W3Ru2 in R-3m was studied in PBEsol, where its calculated band gap equals 0.00 eV.
rhombohedral RbNpTeSe in R3m, rhombohedral was studied in HSE06, where its calculated band gap equals 1.82 eV.
Within HSE06, monoclinic C2H4CdCl2N4 in P21/c, monoclinic is found to have a calculated band gap of 5.68 eV.
Within HSE06, triclinic Tl2MoI4Cl2 in P-1, triclinic is found to have a calculated band gap of 0.61 eV.
tetragonal HfZr2Pd4Sb4 in I-42m, tetragonal was studied in HSE06, where its calculated band gap equals 0.79 eV.
triclinic TlAg2PtBr8 in P-1, triclinic was studied in r2SCAN+rVV10, where its calculated band gap equals 0.00 eV.
InMnVF6 in P312 (-3.6% uniaxial strain along [11-20], other dimensions held) was studied in GW (G₀W₀@HSE06), where its calculated band gap equals 5.41 eV.
A (0001) surface slab of Au2In3 (about 13 Å thick) was studied in GAM, where its calculated band gap equals 0.00 eV.
monoclinic Sr8V6O19 in C2/m, monoclinic was studied in HSE06, where its calculated band gap equals 0.00 eV.
monoclinic YWN3 in C2/m, monoclinic was studied in r²SCAN, where its calculated band gap equals 0.88 eV.
Within HSE06, LiRa3IrO6 in C2/c is found to have a calculated band gap of 1.58 eV.
orthorhombic Na3AlAs2 in Ibam, orthorhombic was studied in DD-r2SCANH with spin-orbit coupling, where its calculated band gap equals 2.24 eV.
Sr2Pb in Fm-3m was studied in HLE16, where its calculated band gap equals 0.81 eV.
Within HSE06, cubic Ti6PtAu in Pm-3, cubic is found to have a calculated band gap of 0.00 eV.
Within r²SCAN, Ta2SnSe4 in Imm2 (+3.6% biaxial strain in the (100) plane) is found to have a calculated band gap of 0.00 eV.
Within HSE06, rhombohedral CsBO2 in R-3c, rhombohedral is found to have a calculated band gap of 5.51 eV.
Within HSE06, hexagonal TaCu in P-6m2, hexagonal is found to have a calculated band gap of 0.00 eV.
Within r²SCAN, Ni8In2As in P4/mmm is found to have a calculated band gap of 0.00 eV.
Ba2GeS2Se2 in P21/m was studied in HSE06, where its calculated band gap equals 2.90 eV.
Within r²SCAN, a tetragonal ScNbGe(001) slab in I4/mmm, tetragonal (22.2 Å film) is found to have a calculated band gap of 0.00 eV.
Within LDA, rhombohedral Zr3N2 in R-3m, rhombohedral (+1.2% uniaxial strain along [1-100]) is found to have a calculated band gap of 0.00 eV.
hexagonal Sc3Sn in P63/mmc, hexagonal was studied in v2-sregTM, where its calculated band gap equals 0.00 eV.
tetragonal Ag8In in I4/mmm, tetragonal was studied in WC, where its calculated band gap equals 0.00 eV.
Within r²SCAN, cubic Ti3Al in Pm-3n, cubic is found to have a calculated band gap of 0.00 eV. Experimentally, Ti3Al (P63/mmc) has a band gap of 0 eV (metallic, no gap).
Within r2SCANh, Bi8BeIr7O32 in P1 is found to have a calculated band gap of 0.00 eV.
wurtzite CdTe in P63mc (+0.5% uniaxial strain along [0001]) was studied in PBEsol, where its calculated band gap equals 0.66 eV. Experimentally, CdTe (P63mc) has a band gap of 1.47 eV (film, UV-Vis absorption).
tetragonal Sr3AlHO4 in I4/mcm, tetragonal was studied in HSE06, where its calculated band gap equals 6.05 eV.
Within HSEsol+SOC, tetragonal BaAuZnGe2 in I4mm, tetragonal is found to have a calculated band gap of 0.00 eV.
orthorhombic SiSe2 in Ibam was studied in HSE06+D3, where its calculated band gap equals 2.45 eV. Experiment gives SiSe2 (phase not stated) a band gap of 2.4 eV.
orthorhombic ScGaAlN3 in Imm2, orthorhombic was studied in PBEsol, where its calculated band gap equals 1.58 eV.
Within r2SCAN+D4, hexagonal Kr in P63/mmc, hexagonal is found to have a calculated band gap of 8.07 eV. As measured, Kr (solid, Fm-3m) has a band gap of 11.61 eV.
La2GaFeO6 in R-3 was studied in PBEsol+DMFT (remark: not the ground state), where its calculated band gap equals 3.69 eV.